First-principles data

* BaS2 (#71): r²SCAN+D3(BJ) V/N 30 A^3/atom [lab value: BaS2 (C2/c): volume = 29.04 Å³/atom (diffraction)]
* CsAlPH (#186): r2SCAN EFG Vzz (Cs) -16.1 ×10²¹ V/m², EFG asymmetry parameter η at the Cs site 0.00, Cs quadrupolar coupling magnitude 1.34 MHz, highest Cs NQR frequency 0.286 MHz, EFG Vzz (Al) -0.59 ×10²¹ V/m², EFG asymmetry parameter η at the Al site 0.00
* HfZrO4 (Pc), F on O's site next to Y on Hf's site, an ordered alloy: HSE06 (remark: shallow levels aren't counted) upper limit of the stable charge-state range 1 e, min. stable charge state -2 e
* alpha-TiNBr, V(Br), chemical potential limit: equilibrium with host decomposition phases: r²SCAN+rVV10 with HSE06 band edges (remark: further charges may be stable) formation energy E_f of the defect with charge +1 for a Fermi level at the top of the valence band -0.23 eV, formation energy E_f of the defect with charge 0 for a Fermi level at the top of the valence band 1.36 eV
* L21 Co2VSi: r2SCAN one-dimensional r.m.s. amplitude of vibration of cobalt atoms at 298 K 0.064 Å, one-dimensional r.m.s. amplitude of vibration of vanadium atoms at 298 K 0.060 Å, one-dimensional r.m.s. amplitude of vibration of silicon atoms at 298 K 0.066 Å
* Ag2HgCdF8 (#22): r²SCAN shifted to the HSE06 gap zero-frequency electronic refractive index 1.76, ε_inf 3.09, refractive index at 589 nm 1.81, double refraction at long wavelengths 0.209, optical anisotropy Δn (589 nm) 0.249, Abbe number Vd 17
* C12H8Cu2N4S3 (#13): r²SCAN+rVV10 bulk modulus B 16 GPa
* Hf3ZrCu2 (#99): r2SCAN (remark: metallic, and in good metals electrons carry most of the heat) B/G 2.18, longitudinal wave velocity 4.23 km/s, vt 2.26 km/s, average elastic wave velocity vm 2.52 km/s, Debye temperature (ΘD) 283 K, minimum phonon thermal conductivity 0.69 W/m·K
* W0.619Mo0.381S2 (P63/mmc), random alloy: HSE06 calculated E_gap 1.5 eV
* Ba3TeO6 (#148), T/K = 300: r2SCAN force from third-order IFCs as % of that from second-order IFCs at classical thermal displacements 15, percent 4-phonon contribution to τ⁻¹ of heat-carrying phonons 4, 100 × κC/(κP + κC) 9
* Gd4NiO4Se4 (#12): r2SCAN energy above the hull (EAH) 96 meV atom⁻¹, atomisation energy per atom 5.79 eV per atom, ρ 7.28 g/cm3
* C15H13FN2O3 (#2): r²SCAN+rVV10 V/N 9 A^3/atom
* Cd2ZnTe3 (#156), (0001) biaxial strain, ε∥ = +1%, ε⊥ = 0: SCAN calculated direct gap Eg,dir 0.906 eV
* Co3PtCu2 (#38): r2SCAN calculated E_gap 0.0 eV
* Ti2Ta2Pt (#139): r2SCAN average QTAIM charge of Ti 1.20 e, average QTAIM charge of Ta -0.33 e, average QTAIM charge of Pt -1.75 e
* amorphous SiNOH (atomic ratio Si:N:O:H = 53:26:8:13, density 2.185 g/cm³): r²SCAN+rVV10 (remark: a learned potential made the glass) E 98.134 GPa, average CN 3.484, bond length (mean) 1.970 Å, per-atom formation energy -0.678 eV per atom, pressure (p) -1.635 GPa